DFT results

Crystal	Symmetry	experiment	Method	Result
NbV4W	F-43m	-	r2SCAN meta-GGA	real part of the dielectric function at 633 nm 8.3; imaginary relative permittivity (2nk) at 633 nm 44
Ba2SmInSe5	Cmc21	volume = 29.67 Å³/atom (153 K, diffraction)	HSEsol	V/N 29.5 Å3/atom
intermetallic Hf6PtBi	Pm-3	-	r2SCAN meta-GGA	bismuth 6p occupation number per atom 3.4; occupied Bi 6p band center relative to the Fermi level -4.15 eV
cubic AlP(111)A/hexagonal PbI2(0001) [4H polytype] interface	-	-	r2SCAN+rVV10 with HSE06 band edges	valence band offset of the film with respect to the substrate -0.573 eV; conduction band offset of the film with respect to the substrate -0.506 eV